First-principles data

r2SCAN+D3(BJ)-ATM run on Ag3CuIn [Pnma], (100) surface, 10.5 Å film finished: near-Fermi-level density of states (DOS, window half-width ≈ 0.2 eV) = 0.299 states/eV per atom
DFT-HSE06 run on sulvanite Cu₃NbTe₄, (110) facet, half a plane of Cu₂Te₂ termination above CuNbTe₂, from the bulk band edges finished: surface ionization energy = 4.9 eV
DFT-r2SCAN run on ThRh2Si2 [I4/mmm] finished: net magnetic moment μ = 0.0 Bohr magnetons per atom
r2SCAN+rVV10 run on GaAlSb₂ [P4̄m2] finished: Ga 4s orbital occupancy per atom = 1.1, normalized first moment of the occupied Ga 4s projected density of states about the VBM = -6.86 eV, Ga 4p orbital occupancy per atom = 2.0, Al 3p orbital occupancy per atom = 1.9, Sb 5s orbital occupancy per atom = 1.4, normalized first moment of the occupied Sb 5s projected density of states about the VBM = -9.57 eV
DFT-r2SCAN run on Sc₃RuPd₂Ge₃ [Amm2] finished: bulk elastic modulus = 140 GPa
MACE-MPA-0+D3(BJ) (machine-learned potential) run on BaZrAs₂O₈ [P3̄] finished: V/N = 16 Å^3/atom
DFT-r2SCAN run on strontium zirconium oxide (SrZrO₃) [P4/mbm] finished: EFG tensor eigenvalue Vzz for Sr = 8.89 ×10²¹ V/m², quadrupole asymmetry parameter for strontium = 0.51, Sr NQCC (absolute value) = 65.5 MHz, highest NQR transition frequency for Sr = 10.7 MHz, EFG tensor eigenvalue Vzz for Zr = 0.38 ×10²¹ V/m², quadrupole asymmetry parameter for zirconium = 0.00; vs measured: SrZrO3 (Pnma): field gradient asymmetry = 0.62 (for Sr, by nuclear magnetic resonance), quadrupole coupling = 31.2 MHz (for Sr, for ⁸⁷Sr, by nuclear magnetic resonance)
DFT-r2SCAN run on ScMnP [P6̄2m] finished: unscreened plasma frequency = 1.96 eV, root mean square (RMS) electron velocity on the Fermi surface = 2.65 ×10⁵ m/s, resistivity–mean free path product (ρλ) = 39.3 ×10⁻¹⁶ Ω m², ħω_p,min = 1.41 eV, largest intraband plasma frequency = 2.75 eV, ρλ product along the best axis = 21.0 ×10⁻¹⁶ Ω m²
PET-OMAD-S (machine-learned potential) run on Cu₂ZnGeTe₃S [Cm] finished: lowest optical phonon frequency at Γ (imaginary shown as negative) = 54.59 cm⁻¹
DFT-r2SCAN run on La₄FeAl [P1̄] finished: La 5d orbital occupancy per atom = 2.3, band center ε_5d − EF of occupied La states = -1.29 eV, La 4f orbital occupancy per atom = 0.1, band center ε_4f − EF of occupied La states = -0.90 eV, Fe 3d orbital occupancy per atom = 6.7, band center ε_3d − EF of occupied Fe states = -2.36 eV
r2SCAN with spin–orbit coupling run on Bi₄Te₃S₃ [R3m] (remark: The undoped crystal's own electrons and holes change the coefficient by 10 μV/K or more up to 10¹⁹ per cm³ at 300 K, up to 10²⁰ at 600 K and up to 10²⁰ at 900 K, and the second set's often at heavier doping and lower temperature too. Those values, of which some even have their sign reversed, hang on the gap, and on giving electrons and holes the same relaxation time. r2SCAN usually makes a gap too narrow. HSE06 gives these bands a gap of 0.03 eV) finished: undoped electrical conductivity over relaxation time along the a axis at 300 K = 0.97 ×10¹⁸ per Ω m s, undoped electrical conductivity over relaxation time along the a axis at 600 K = 2.7 ×10¹⁸ per Ω m s, undoped electrical conductivity over relaxation time along the a axis at 900 K = 4.5 ×10¹⁸ per Ω m s
DFT-r2SCAN run on SrAgF₄ [I4/mcm] finished: cv at 298 K = 0.493 kJ/(kg K)
DFT-r2SCAN run on YSiS [P4/nmm] finished: shear elastic modulus = 59 GPa, E-modulus = 146 GPa
AFQMC run on zinc-blende ZnSe [F-43m] finished: bulk elastic modulus = 63 GPa; vs measured: bulk modulus = 64.7 GPa (zincblende, low-temperature limit)
r2SCAN shifted to the HSE06 gap run on glaserite-type K₃NaMo₂O₈ [P3̄m1] finished: direct optical absorption onset E_onset at 1 μm⁻¹ = 6.12 eV, calculated optical absorption onset relative to Eg = 0.05 eV, direct optical absorption onset E_onset at 10 μm⁻¹ = 6.20 eV, direct optical absorption coefficient α at λ = 589 nm = 0.00 per μm, ideal solar cell efficiency for a 0.5 μm thick absorber with direct absorption only = 0.0 %
DFT-HSE06 run on molybdenum trisulphide (MoS₃) [P6₃] (remark: without LO-TO splitting) finished: highest-frequency Γ mode without LO–TO splitting = 510 cm⁻¹